Calculated properties

In experiments on K2ZnTe2 (Ibam), the band gap is 3.0 eV (powder, optical). Calculations on orthorhombic K2ZnTe2 [Ibam, no. 72] with r2SCAN+rVV10 yield a calculated minimum direct band gap of 2.51 eV.
With DFT (r2SCAN), we obtain for rhombohedral Y3RuO6 [R-3, no. 148] a calculated minimum direct band gap of 0.75 eV.
Experiment gives PbSe (rocksalt, Fm-3m) a smallest direct gap of 0.29 eV (300 K, direct). With hybrid DFT (HSE06), we obtain for tetragonal lead selenide (PbSe) [I41/amd, no. 141] a calculated minimum direct band gap of 1.34 eV.
With hybrid DFT (HSE06), we obtain for orthorhombic Cs2AgPdO4 [Amm2, no. 38] a calculated minimum direct band gap of 1.62 eV.
Calculations on K2AcPuSe4 [P2/m] with r2SCAN+rVV10 yield a calculated minimum direct band gap of 0.80 eV and a calculated energy gap including spin-orbit interaction of 0.61 eV.
With DFT (r2SCAN), we obtain for alpha-copper(II) iodate a calculated minimum direct band gap of 1.46 eV and a calculated energy gap including spin-orbit interaction of 1.43 eV.
With hybrid DFT (HSE06), we obtain for trigonal NaIrAsO6 [P-31c, no. 163] a calculated minimum direct band gap of 1.66 eV.
Calculations on Ba6N3HCl2 [P-3m1] with hybrid DFT (HSE06) yield a calculated minimum direct band gap of 1.95 eV and a calculated energy gap including spin-orbit interaction of 1.91 eV.
Calculations on monoclinic KLiCuBr3 [C2/m, no. 12] with hybrid DFT (HSE06) yield a calculated minimum direct band gap of 3.55 eV and a calculated energy gap including spin-orbit interaction of 3.48 eV.
Calculations on InMo4Se8 [F-43m] with hybrid DFT (HSE06) yield a calculated minimum direct band gap of 0.96 eV.
Calculations on triclinic KAgIBr6 [P1, no. 1] with r2SCAN+rVV10 yield a calculated minimum direct band gap of 0.30 eV and a calculated energy gap including spin-orbit interaction of 0.24 eV.
With hybrid DFT (HSE06), we obtain for trigonal Rb3NaCr2Br9 [P-3m1, no. 164] a calculated minimum direct band gap of 0.41 eV.
With hybrid DFT (HSE06), we obtain for KMgCl2F [P4/mmm] a calculated minimum direct band gap of 6.83 eV and a calculated energy gap including spin-orbit interaction of 6.74 eV.
Calculations on triclinic RbF4 [P1, no. 1] with hybrid DFT (HSE06) yield a calculated minimum direct band gap of 3.83 eV and a calculated energy gap including spin-orbit interaction of 3.81 eV.
In experiments on SiSe2 (Ibam), the density is 3.65 g/cm³. With HSE06+D3, we obtain for SiSe2 [Ibam] a calculated minimum direct band gap of 2.86 eV, a mass per unit volume of 3.92 g/cm³ and an energy above the lowest-energy combination of other phases of 20 meV/atom.
When Nd2O3 (Ia-3) is measured, the optical gap is 4.8 eV (give or take 0.1, at an unstated temperature, by spectroscopic ellipsometry, on an epitaxial film). Calculations on hexagonal neodymium oxide with hybrid DFT (HSE06) (remark: 4f levels left out) yield a calculated minimum direct band gap of 5.68 eV.